{"compound": "LaOCl/MoxW1−xSe2 (x = 0.25) van der Waals heterostructure", "method": "r2SCAN+rVV10", "E_bind [meV/Å^2]": 13.1, "van der Waals gap [angstrom]": 3.38, "interface dipole [eV]": -0.0918}
{"compound": "Co3WSi5", "space_group": "I-4m2", "method": "PBEsol+SOC", "calculated VBM–CBM gap [eV]": 0.00}
{"compound": "InHg2AgS4", "space_group": "Cm", "method": "r²SCAN", "net magnetization [μB per atom]": 0.00}
{"compound": "rock-salt AmN", "method": "r²SCAN", "volume per atom [Å³ per atom]": 15.7}
{"compound": "cubic GaSb(110) grown on tetragonal Ba2OTe(001)", "method": "r2SCAN+rVV10", "work of separation [J/m^2]": 0.289, "minimum distance across the interface d_min [angstrom]": 2.73, "interface dipole [eV]": 1.04}
{"compound": "CoRbTeO6", "space_group": "P312", "method": "r2SCAN+U", "magnitude of C_Q(O) [MHz]": 6.50, "highest O NQR frequency [MHz]": 1.75}
{"compound": "Ag6Au", "space_group": "R-3m", "system": "at 7.5 GPa", "method": "r2SCAN+D3(BJ)", "density of states N(E) averaged over approximately E_F ± 0.2 eV [states/eV per atom]": 0.259}
{"compound": "(10-10) Ni2BaSi surface", "space_group": "R-3m", "system": "11.6 Å film", "method": "PBEsol", "surface energy [J/m^2]": 1.39}
{"compound": "Pt3GeSi2", "space_group": "C222", "method": "PBEsol", "lowest zone-center optical phonon frequency (negative if imaginary) [cm⁻¹]": 54.22}
{"compound": "MgSiO3", "space_group": "C2/m", "method": "PBEsol", "lowest zone-center optical phonon frequency (negative if imaginary) [cm⁻¹]": 147.1, "⟨ε_∞⟩": 3.003, "orientation-averaged phonon thermal conductivity at 300 K [W/m-K]": 24.86, "average lattice thermal conductivity of the isotopically pure crystal at 300 K [W/m-K]": 25.34, "directionally averaged long-wavelength refractive index": 1.733, "lab value": "MgSiO3 (Pbca): electronic permittivity = 2.76 (along a, 60 K, polarised infrared reflectance); MgSiO3 (clinoenstatite): refractive index = 1.654 (at 589 nm, single listed index); MgSiO3 (enstatite, Pbca): thermal conductivity = 4.34 W/(m K) (293 K)"}
{"compound": "SnC", "space_group": "Fm-3m", "method": "r2SCAN+rVV10", "spin polarization of the current (negative for minority spin) [%]": 0.00, "RMS Fermi velocity v_F,rms [10⁵ m/s]": 7.01, "lowest plasma frequency ω_p along any direction [eV]": 6.53, "ρ × λ [10⁻¹⁶ Ω m²]": 9.4, "minimum ρλ over the transport axes [10⁻¹⁶ Ω m²]": 9.4, "highest ρλ among the transport axes [10⁻¹⁶ Ω m²]": 9.4}
{"compound": "Ti4Pb4SrBa7O24", "space_group": "R-3m", "method": "r²SCAN", "net magnetization [μB per atom]": 0.00}
{"compound": "Ir2NbTiSr", "space_group": "I-4m2", "method": "r²SCAN", "density of states at the Fermi level [per eV per atom]": 0.63}
{"compound": "Hf2CuLaN4", "space_group": "Cmcm", "method": "r²SCAN", "root mean square displacement (RMSD) of Hf along the crystallographic a axis at 298 K [angstrom]": 0.065, "RMS atomic displacement (Hf, b axis, 298 K) [angstrom]": 0.062, "r.m.s. amplitude of thermal vibration of Hf along the c-axis at T = 298 K [angstrom]": 0.057, "root mean square displacement (RMSD) of N along the crystallographic a axis at 298 K [angstrom]": 0.068, "RMS atomic displacement (N, b axis, 298 K) [angstrom]": 0.068, "r.m.s. amplitude of thermal vibration of N along the c-axis at T = 298 K [angstrom]": 0.070}
{"compound": "Ga2CuAgSe4", "space_group": "I-4", "method": "HSE06", "calculated minimum vertical gap between the valence and conduction bands [eV]": 1.32, "theoretical density [g/cm^3]": 5.51, "energy relative to competing phases [meV/atom]": 10}
{"compound": "AlHg2CuTe4", "space_group": "Pmn21", "system": "substitutional Ni impurity at the Al site, 1 in 4", "method": "HSE06", "remark": "doubtful: it includes the strain energy of another functional's geometry", "ΔE_sub [eV]": 2.32}
{"compound": "Pd5Ba2Ge4", "space_group": "Cmce", "method": "r²SCAN", "ε_2^inter(0.5 eV)": 51, "ε_2^inter(0.75 eV)": 31, "ε_2^inter(1 eV)": 22, "ε_2^inter(1.25 eV)": 20, "ε_2^inter(1.5 eV)": 20, "ε_2^inter(2 eV)": 13}
{"compound": "Ir4WNb3", "space_group": "Pmmm", "method": "r²SCAN", "volume-normalised absorption cross-section of a small spherical particle in water over 400–700 nm [μm²/μm³]": 8.1, "volume-normalised absorption cross-section of a small spherical particle in water over 700–1350 nm [μm²/μm³]": 6.0}
{"compound": "In2Cu2STeSe2", "space_group": "C2", "method": "PET-MAD-S 1.6 (machine-learned potential)", "volume per atom [Å³ per atom]": 25.0}
{"compound": "ScMnBa2Se5", "space_group": "Cmc21", "method": "r2SCAN+rVV10", "partial DOS of Ba 5d states at E_F per eV and Ba atom": 0.037, "partial DOS of Mn 3d states at E_F per eV and Mn atom": 0.46, "partial DOS of Sc 3d states at E_F per eV and Sc atom": 0.044, "partial DOS of Se 4p states at E_F per eV and Se atom": 0.36}
{"compound": "IrRh3Nb4", "space_group": "Pmmm", "method": "r²SCAN", "real part of the dielectric constant at a wavelength of 633 nm": 5.6, "imaginary relative permittivity (2nk) at 633 nm": 33}
{"compound": "TiMg2GeO6", "space_group": "R3", "system": "ion: Cu, by: interstitial, directions: 1", "method": "HSE06 (on a learned potential's structures, which DFT didn't relax again where its forces were small, with any size correction from that potential's own relaxations, and in HSE06's lattice)", "remark": "here with no correction for the supercell's size", "HSE06-calculated migration energy E_m of Cu_i along the easiest route [eV]": 0.79}
{"compound": "Ge2Te2Se", "space_group": "Fdd2", "method": "r2SCAN+rVV10", "shear modulus [GPa]": 9, "elastic modulus (E) [GPa]": 23}
{"compound": "V/CdTe(001)", "method": "r²SCAN", "interfacial energy σ [J/m^2]": 0.727}